Simulation summary

## Ca$_7$Rh$_{20}$B$_{14}$ in Fmmm
r2SCAN meta-GGA results
volume: 13.2 Å3/atom
experimental value: volume = 13.16 Å³/atom (diffraction)

## wurtzite BeS in P63mc, at 1.5 GPa
AM05 results
volume: 14.0 Å3/atom